DFT results

DFT (r2SCAN) predicts that Hf8Ti25Si15 (I422) has a volume of 16.4 Å³ per atom.
HSE06+SOC gives holes in Ag2BeSnSe4 (I-4) a highest power factor over relaxation time (300 K) of 14 ×10¹⁰ W/(m K² s), a highest power factor over relaxation time (600 K) of 35 ×10¹⁰ W/(m K² s) and a highest power factor over relaxation time (900 K) of 51 ×10¹⁰ W/(m K² s).
a dielectric-dependent hybrid+SOC gives the junction between SrZrO3 and LaInO3 grown on LaScO3(001) a hole barrier from the first layer into the second of -0.723 eV, a calculated first layer's gap of 5.90 eV and a calculated second layer's gap of 4.88 eV.
r²SCAN+rVV10 gives SrHfAs2 (R3m) an interband ε2 (0.5 eV) of 1.6, an interband ε2 (0.75 eV) of 5.1, an interband ε2 (1 eV) of 7.0, an interband ε2 (1.25 eV) of 17, an interband ε2 (1.5 eV) of 20 and an interband ε2 (2 eV) of 12.
r²SCAN+rVV10 predicts that NaCl-type CsH has a volume of 31.0 Å³ per atom. In the lab, it shows a volume of 32.40 Å³/atom (diffraction).
the study of a defect (r²SCAN, against HSE06's band edges, with one trapped carrier's self-interaction removed) gives a N_{O} center in Tl2Ta4O11 (R-3c) a defect's formation energy in mid-gap, under the growth that favours it of 1.89 eV.
DFT (r2SCAN) predicts that SrAl2O4 (C2) has a nearest neighbours (Al–O) of 1.74 Å and a nearest neighbours (Sr–O) of 2.51 Å.
DFT (r2SCAN) predicts that Ca4Au10In3 (Cmce) has an elastic constant (C44) of 26.0 GPa, an elastic constant (C55) of 31.1 GPa and an elastic constant (C66) of 31.0 GPa.
DFT (r2SCAN) gives Pb2Cd2SnSe5 (P-1) (at 1 GPa) a longest distance from Sn to its first shell of neighbours of 3.079 Å and a change in volume of -1.681 %.
DFT (r2SCAN) predicts that SbB3O6 (C2) (T = 600 K) has a median speed (heat carriers along the worst direction) of 1.9 km/s.
hybrid DFT (HSE06) gives HgCdPCl (Pmma) a calculated band gap of 2.60 eV.
DFT (r2SCAN) predicts that MnPd7Sb2 (I4/mmm) has a states at the Fermi level per eV per atom of its element (Mn 3d) of 0.19, a states at the Fermi level per eV per atom of its element (Pd 4d) of 0.18, a states at the Fermi level per eV per atom of its element (Sb 5s) of 0.047 and a states at the Fermi level per eV per atom of its element (Sb 5p) of 0.43.